First-principles data

Calculations on ZrS2 (zirconium sulfide) (space group R-3m) with r2SCAN+rVV10 yield an electron effective mass of 0.53 m_e. With r2SCAN shifted to the HSE06 gap, we obtain for Sr7W4O19 (strontium tungsten oxide) (space group C2/m) an onset of direct absorption at 1 per μm of 4.33 eV, a calculated onset above band gap of 0.10 eV, an onset of direct absorption at 10 per μm of 4.75 eV, a direct absorption at 589 nm of 0.00 per μm and an efficiency of an ideal solar cell 0.5 μm thick by direct absorption of 0.0 %. Calculations on YMg (space group P4/nmm) with r2SCAN yield a volume of 28.1 Å³/atom. In experiments on YMg (Pm-3m), the volume is 27.65 Å³/atom (diffraction). Calculations on C18H11ClN3O4Re (space group P-1) with r2SCAN+rVV10 yield a formation energy of -0.23 eV/atom. With HSE06, we obtain for the La_In defect in In0.1429Ga0.1429Zn0.1429O0.5714 glass (remark: this method missed its lab check; a learned potential made the glass; only 3 of 6 sites gave a value) a standard deviation over sites of the vertical level above valence band (charge +1 to 0) of 0.35 eV. Calculations on FeNi3(110) (Pm-3m)/Cu2SiS3(010) (Cc) with r2SCAN+rVV10 yield a shortest distance across of 2.15 Å and an interface dipole of -0.84 eV. With r2SCAN+rVV10, we obtain for LiBeBr3 (lithium beryllium bromide) (space group P21/m) a hole mass (along b) of 0.53 m_e, a hole mass (at 2° from the normal to the bc plane) of 23 m_e and a hole mass (at 2° from c) of 35 m_e. Calculations on Na4AgAuAs2 (sodium silver gold arsenide) (space group C2/m) with r2SCAN yield a volume of 22.5 Å³/atom.